Simulation summary

According to HSE06, LiCuF3 [Cc] has a computed lowest direct bandgap of 4.72 eV. According to HSE06, Li2W2O7 [P-1] has a computed lowest direct bandgap of 5.20 eV and a computed E_gap with SO coupling of 5.11 eV. In experiments on it, the optical gap is 4.03 eV (powder, absorption onset in UV-Vis diffuse reflectance) and the band gap is 4.03 eV (powder, UV-Vis diffuse reflectance). At the r2SCAN level, SrTh(BO3)2 [R-3] shows a computed lowest direct bandgap of 5.33 eV and a computed E_gap with SO coupling of 5.29 eV. According to HSE06, orthorhombic Bi2WO6 (bismuth tungstate) [Aea2, orthorhombic] has a computed lowest direct bandgap of 3.32 eV, a computed E_gap with SO coupling of 3.32 eV and a computed smallest direct gap including spin–orbit coupling (SOC) of 3.32 eV.